First-principles data

* Li3TiV2O6 (P-1): r²SCAN+U average Bader volume per Li atom 2.9 Å^3, average Bader volume per Ti atom 6.8 Å^3, average Bader volume per V atom 8.2 Å^3, average Bader volume per O atom 12.7 Å^3
* Ba8Ag (I4/mmm): r²SCAN net magnetization 0.00 μB per atom
* Pt2TeSe3 (C2/m): r²SCAN+SOC (remark: The undoped crystal's own electrons and holes change the coefficient by 10 μV/K or more up to 10²⁰ per cm³ at 300 K, up to 10²⁰ at 600 K and up to 10²¹ at 900 K, and the second set's often at heavier doping and lower temperature too. Those values, of which some even have their sign reversed, hang on the gap, and on giving electrons and holes the same relaxation time. r2SCAN usually makes a gap too narrow. HSE06 gives these bands a gap of 0.30 eV) Seebeck coefficient S of the undoped material at 300 K -64 uV/K, Seebeck coefficient S of the undoped material at 600 K -78 uV/K, Seebeck coefficient S of the undoped material at 900 K -90 uV/K
* Ba3SiO5 (I4/mcm): r²SCAN F_vib including zero-point energy at 50 K 57 meV atom⁻¹, F_vib including zero-point energy at 100 K 53 meV atom⁻¹, F_vib including zero-point energy at 200 K 37 meV atom⁻¹, F_vib including zero-point energy at 298 K 13 meV atom⁻¹, F_vib including zero-point energy at 600 K -99 meV atom⁻¹, F_vib including zero-point energy at 1000 K -304 meV atom⁻¹
* RuSbO4 (I4_1md): Meep, on r²SCAN with the gap of HSE06 image contrast of the mask's dense lines 99.8 %, mask ΔBF between two pitches 15.8 nm
* Zn2TiO4 (P4_322), Fe-on-Zn substitution (Fe_{Zn}) (4-fold site), substitution level 1/8: GW (G0W0 from r²SCAN) calculated HOMO-LUMO gap 1.438 eV
* K4MgU3N8 (R-3m): HSE calculated E_g^SOC 2.32 eV
* Rb3In2Sb3 (Cmcm), 121Sb Mössbauer spectrum: r²SCAN+rVV10 site-averaged isomer shift δ_IS (rel. to InSb) -0.09 mm/s
* (10-11)-oriented KScO2 surface (R-3m), top layer a half-occupied layer of K, then O: r²SCAN surface energy γ 0.86 J m-2
* AgPtInO4 (Imma): HSE calculated lowest direct bandgap 2.31 eV, calculated E_g^SOC 2.07 eV, calculated lowest direct bandgap including spin-orbit interaction 2.37 eV
* IrCd2 (Fm-3m): GGA-PBEsol average DOS within approximately ±0.2 eV of the Fermi level 0.434 states/eV per atom, average Fermi velocity 5.973 10⁵ m/s, Hill-averaged shear modulus G_H 24.76 GPa, polycrystalline Young's modulus (Hill) 69.07 GPa, C11 141.8 GPa, C12 93.01 GPa
* ordered Ta5Mo0.5W0.5 (C2/m), (001) plane strained biaxially by -0.75%: r²SCAN lowest optical phonon frequency at Γ (imaginary shown as negative) 71.25 cm-1
* La5NiRe3O16 (P-1): r²SCAN+U energy above hull (E_hull) 16 meV atom⁻¹, density ρ 8.09 g/cm^3, formation enthalpy with spin-orbit coupling -2.860 eV atom⁻¹
* Fr2RbIrF6 (Fm-3m): r²SCAN francium electric field gradient (V_zz) 0.00 ×10²¹ V/m², rubidium electric field gradient (V_zz) 0.00 ×10²¹ V/m², iridium electric field gradient (V_zz) 0.00 ×10²¹ V/m², fluorine electric field gradient (V_zz) 14.1 ×10²¹ V/m², asymmetry parameter of the electric field gradient at F 0.00
* scheelite-type NH4ReO4: r²SCAN+rVV10 valence-band hole effective mass within the ab plane 9.8 m₀, effective mass of holes in the c direction 13 m₀
* Ta4W5 (P-3m1): r²SCAN volume-specific absorption cross-section σ_abs/V of a small sphere in H₂O (400–700 nm) 12 μm²/μm³, volume-specific absorption cross-section σ_abs/V of a small sphere in H₂O (700–1350 nm) 5.0 μm²/μm³
* RhPt4Zn5 (P4/mmm): r²SCAN density of states at the Fermi energy 0.28 per eV per atom
* Rb2ZrTe3O12 (R-3m): r²SCAN energy separation ΔE to the next valence band 0.00 eV
* MgIn2Ga9 (P4/mmm), neutral Ga vacancy (site 1 of 4), 24-atom cell: r²SCAN (remark: doubtful: it relaxed to a cell whose proportions differ from the given one's by over 8%) average DOS within approximately ±0.4 eV of the Fermi level 0.385 states/eV per atom
* BiNi2SnO6 (R3): r²SCAN+U 6s-projected electron count per Bi site in the occupied bands 1.5, normalized first moment of the occupied Bi 6s projected density of states about the VBM -8.87 eV, 6p-projected electron count per Bi site in the occupied bands 1.2, normalized first moment of the occupied Bi 6p projected density of states about the VBM -4.92 eV, 3d-projected electron count per Ni site in the occupied bands 8.2, normalized first moment of the occupied Ni 3d projected density of states about the VBM -3.21 eV
* NaAlTe2 (I4/mcm): r²SCAN volume 29.4 Å³ per atom
* YOS (Cmce), 300 K: r²SCAN median speed of the phonons responsible for heat conduction along the hardest heat-flow direction 3.0 km s⁻¹, median relaxation time τ of the heat carriers in the most thermally resistive direction 11 ps
* Hg2GeSiP4 (I-4): an optimally tuned hybrid with spin-orbit coupling calculated energy gap 1.26 eV
* IrAlF6 (R-3): SevenNet-0 (machine-learned potential) formation enthalpy -2.34 eV atom⁻¹
* MgNb3Fe8 (R3m): r²SCAN average Bader volume per Mg atom 5.3 Å^3, average Bader volume per Nb atom 15.6 Å^3, average Bader volume per Fe atom 13.9 Å^3
* LaAsP4 (P21/m): r²SCAN+SOC (remark: The undoped crystal's own electrons and holes change the coefficient by 10 μV/K or more up to 10¹⁸ per cm³ at 300 K, up to 10¹⁹ at 600 K and up to 10²⁰ at 900 K, and the second set's often at heavier doping and lower temperature too. Those values, of which some even have their sign reversed, hang on the gap, and on giving electrons and holes the same relaxation time. r2SCAN usually makes a gap too narrow. HSE06 gives these bands a gap of 0.63 eV) undoped σ/τ along the least conducting axis at 600 K 0.26 ×10¹⁸ per Ω m s, undoped σ/τ along the least conducting axis at 900 K 1.2 ×10¹⁸ per Ω m s
* Mn2Ga2Se5 (P-3m1), 300 K: r²SCAN+rVV10 single-grain lattice thermal conductivity κ_l (a axis, 100 nm grain) 2.9 W/m·K, lattice contribution to the thermal conductivity along b within one grain of size 100 nm 2.9 W/m·K, κ_L along c in a single 100 nm grain 0.41 W/m·K
* Cu3Sn (I4/mmm): r²SCAN intrinsic resistivity at 300 K 5.7 uOhm cm; vs observed: Cu3Sn (Cmcm): resistivity 8.93 μΩ cm (polycrystal, 295 K, van der Pauw)
* La2SnO2 (I4/mmm): r²SCAN 5d-projected electron count per La site in the occupied bands 1.3, normalized first moment of the occupied La 5d projected density of states about E_F -3.55 eV, 4f-projected electron count per La site in the occupied bands 0.2, normalized first moment of the occupied La 4f projected density of states about E_F -3.02 eV, 5s-projected electron count per Sn site in the occupied bands 1.6, normalized first moment of the occupied Sn 5s projected density of states about E_F -6.30 eV
* SrSn(PO4)2 (C2/c): r²SCAN single-crystal elastic constant C46 12.7 GPa
* LaNiRh (P-6m2): r²SCAN density of states at the Fermi energy 0.20 per eV per atom
* CrMn2 (Fd-3m): RPA@r²SCAN formation enthalpy 0.13 eV atom⁻¹